[measured] FeNi3 (L1_2, Pm-3m, 4 atoms per cell): unit cell volume = 44.93 Å³, or 11.23 Å³ per atom
[measured] C4H9O2N (C2/c, Z = 8, 150 K, diffraction): unit cell volume = 1083 Å³, or 8.46 Å³ per atom
[measured] CuAu (Imma, Z = 20, diffraction): unit cell volume = 577.6 Å³, or 14.44 Å³ per atom
[measured] PdTe2 (Cd(OH)2 (C6) type, P-3m1, 3 atoms per cell, single crystal, X-ray diffraction): unit cell volume = 72.32 Å³, or 24.11 Å³ per atom